Al [Fm-3m] was studied in PBEsol, where its volume per atom equals 16.2 Å³ per atom. In experiments on it, the volume is 16.60 Å³/atom (diffraction). Within HSE06, of the electrons alone, at long wavelengths, Al$_2$Si$_2$O$_7$ [P$\bar{3}$1m] is found to have an optical birefringence of 0.028 and an optical refractive index of 1.583. When Al2Si2O7 (high-pressure phase) is measured, the refractive index is 1.757 (at 589 nm, mean index, synthesised above about 100 kbar, possible OH content). NiLiRb$_2$F$_6$ [C2/m] was studied in r2SCAN+U, where its calculated minimum vertical gap between the valence and conduction bands equals 1.36 eV. LiAs [P2$_1$2$_1$2$_1$] was studied in G0W0 from r2SCAN (with r2SCAN's spin-orbit coupling added), where its calculated minimum direct band gap (G0W0+SOC) equals 1.61 eV and its calculated ΔE$_g$ (direct minus fundamental, SOC-corrected G0W0) equals 0.15 eV. AgNO$_3$ [R$\bar{3}$c] (lattice parameters set to NaNO$_3$ values) was studied in HSE06@PBE, where its calculated direct gap E$_g$,dir equals 3.309 eV. TiSiC$_2$ [P$\bar{4}$m2] was studied in PBEsol on HSE06 bands + SOC, where its hole mobility within the (001) plane at 300 K equals 194.5 cm²/(V s), its hole mobility μ$_h$ along [001] at 300 K equals 335.3 cm²/(V s), its ⟨μ$_h$⟩ in the strained plane (300 K) equals 264.9 cm²/(V s) and its 300 K hole mobility in the direction normal to the strained plane equals 194.5 cm²/(V s). NV⁻ in 3C-SiC with side C and back C at (+2, +2, 0)% strain was studied in our DFT code (PBE, 216 sites), where its D value equals 747.8 MHz, its ZFS parameter E equals 277 MHz and its isotropic part of the ¹³C hyperfine tensor at C1 equals 62.4 MHz. Within r2SCAN, Mn$_4$GeAs [P4mm] is found to have a density of 6.51 g/cm3, a ΔE vs. competing phases of 1 meV/atom, an E$_{coh}$ of 3.55 eV per atom and a density of states at the Fermi level of 0.40 per eV per atom. Within r2SCAN, NbZnAl2 [I4/mmm] is found to have an electron-phonon-coupling-weighted log-average phonon energy of 25.9 meV and a λ$_{ep}$⟨(ħω)²⟩ with the r²SCAN functional of 140 meV². In$_4$Rb [I4/mmm] was studied in r2SCAN, where its volume per atom equals 31.0 Å³ per atom. SnS [Pmn2$_1$] was studied in r2SCAN+rVV10, where its density equals 4.71 g/cm3 and its E$_{coh}$ equals 3.74 eV per atom. In experiments on SnS (Pnma), the cohesive energy is 682 kJ/mol, or 3.53 eV per atom (heats of formation). In experiments on SnS (herzenbergite, Pnma), the density is 5.2 g/cm³ (from X-ray cell). Within r2SCAN, WGeC$_2$ [P3m1] is found to have a ΔE$_f$ of 0.55 eV per atom. Sn$_3$Cd$_5$Rh$_8$ [Pm$\bar{3}$m] was studied in r2SCAN, where its B$_0$ equals 168 GPa. Within PBEsol, Sn$_3$Si$_7$ [R3m] ((0001) biaxial strain, ε = -2%) is found to have a ΔE vs. the undeformed cell of 9.536 meV/atom and a mean in-plane stress σ$_∥$ (positive = tensile) of -3.244 GPa. Within HSE06 with spin-orbit coupling, Tl$_2$Se$_3$P$_2$F$_{12}$ [P1] is found to have a bandgap calculated using HSE06 with SOC of 2.42 eV, a HSE06 spin splitting at the valence band maximum of 245 meV, a single-axis spin fraction at the valence band edge in HSE06 of 100 %, a spin splitting at the bottom of the conduction band with the HSE06 hybrid functional of 10 meV and a CBM Rashba splitting coefficient calculated with HSE06 of 0.33 eV Å. VO2F [Ima2] was studied in r2SCAN+rVV10, where its density equals 3.54 g/cm3 and its E$_{coh}$ equals 5.55 eV per atom. Within r2SCAN, Na3Tl [Pm-3n] is found to have a magnetization M of 0.00 μB per atom. Hf3CoNi2Ga3 [P-62m] was studied in r2SCAN, where its density equals 11.21 g/cm3, its ΔE vs. competing phases equals 22 meV/atom, its E$_{coh}$ equals 5.23 eV per atom and its density of states at the Fermi level equals 0.21 per eV per atom. half-Heusler NiMgSb was studied in LDA, where its volume per atom equals 17.6 Å³ per atom. 10^17.55 cm⁻³ Mg-doped GaSe from growth at 800 °C and anion share 1 was studied in VASP (PBEsol with hybrid band edges), where its log10 of the free hole concentration p in cm⁻³ equals 15.48 and its decimal logarithm of the compensation charge density in cm⁻³ equals 17.07. triclinic AlCl3O2S [P-1] was studied in r2SCAN+D4, where its density equals 2.10 g/cm3 and its ΔE vs. competing phases equals 44 meV/atom. Within PBE+D3(BJ), a freestanding sheet of ε-InSe [P$\bar{6}$m2] (number of layers: 3) is found to have an energy of cleavage of 0.31 J m-2. TlReO4 [Pnma] was studied in r2SCAN (remark: without LO-TO splitting), where its highest Γ-point phonon frequency equals 998 1/cm. YKS$_2$ [R$\bar{3}$m] ((0001) biaxial strain, ε = +1.5%) was studied in PBEsol, where its perpendicular strain ε$_⊥$ along the (0001) normal equals -1.008 %.